layered perovskite Sr2MoO4 (I4/mmm, No. 139); PBEsol+DMFT at 600 K, paramagnetic; mass enhancement by DMFT: 2.2; electronic heat capacity coefficient γ by DMFT, per formula unit: 15.1 mJ/(mol K²); largest instantaneous local moment along one axis by DMFT: 1.89 μB; paramagnet's largest lasting local moment along one axis by DMFT: 1.0 μB; paramagnet's gap by DMFT: 0.0 eV [experiment: Sommerfeld coefficient 11.97 mJ/(mol K²) (below 10 K, by heat-pulse calorimetry, on a polycrystal), band gap 0 eV (a metal, no gap)]